crystal; symmetry; functional; result; measured
Rb₂MgZn₂Si₂H₁₀; P1̄; DFT (r2SCAN); "shear modulus 13 GPa; Young's modulus 34 GPa"; -
PbGeO3; Pm-3m; DFT (r2SCAN); "shear modulus 120 GPa; Young's modulus 298 GPa; Poisson ratio 0.24; density 9.61 g/cm³; hydrostatic bulk modulus 193 GPa; universal anisotropy index 0.55"; "bulk modulus = 196 GPa (powder, Birch-Murnaghan fit to diamond-anvil-cell P-V data); PbGeO3 (phase not stated): density = 6.54 g/cm³ (single crystal)"
MgNiRhZn; F4̄3m; DFT (r2SCAN); "shear modulus 66.1 GPa; Young's modulus 172 GPa; Poisson ratio 0.30; density 7.91 g/cm³; hydrostatic bulk modulus 147 GPa; universal anisotropy index 1.1"; -
ScNb₃Mn₈; Cm; DFT (r2SCAN); "shear modulus 91.5 GPa; Young's modulus 207 GPa; Poisson ratio 0.13; density 6.99 g/cm³; hydrostatic bulk modulus 93.2 GPa; universal anisotropy index 0.05"; -